DFT results

At the r2SCAN meta-GGA level, double perovskite Br6Cs2NaSc (Fm-3m) shows an atomic volume of 34.2 Å^3/atom.
At the DFT (PBEsol) level, wurtzite magnesium telluride shows a lowest Γ-point phonon frequency excluding acoustic modes (imaginary reported as negative) of 36.35 1/cm, a directionally averaged lattice thermal conductivity κ_L at room temperature of 8.501 W m-1 K-1, a lattice contribution to the thermal conductivity normal to the c axis at room temperature of 7.991 W m-1 K-1, a lattice contribution to the c-axis thermal conductivity at room temperature of 9.523 W m-1 K-1 and a directionally averaged lattice thermal conductivity at room temperature without isotope scattering of 8.739 W m-1 K-1.
According to r2SCAN+rVV10, Ag2ZnCl6 (P1) has an atomic volume of 23.1 Å^3/atom.
At the r2SCAN+rVV10 level, ZnThN2 (R-3m) shows a heat of formation of -1.14 eV atom⁻¹.
In experiments on GaLi2Pt (F-43m), the volume is 13.97 Å³/atom (diffraction). At the DFT-LDA level, GaLi2Pt (F-43m) shows an atomic volume of 13.1 Å^3/atom.
According to r2SCAN meta-GGA, Cs2Cu3F12Li (R-3m) has a crystallographic density D_x of 4.43 g/cc, a formation energy with respect to competing phases of -20 meV atom⁻¹ and an atomisation energy per atom of 3.62 eV atom⁻¹.
According to AMSET in r2SCAN, CaGa2N2 (R-3m) (temperature: 300, carriers: holes, doping: 18) has an AMSET-calculated hole mobility μ_h at room temperature of 303 cm²/(V s), an AMSET p-type Seebeck coefficient S at 10¹⁸ cm⁻³ and 300 K of 405 μV K⁻¹ and an AMSET power factor S²σ at optimal hole doping at room temperature of 11.3 μW/(cm K²).
At the r2SCAN+rVV10 level, GeTa4Te4 (Ibam) shows a heat of formation of -0.41 eV atom⁻¹.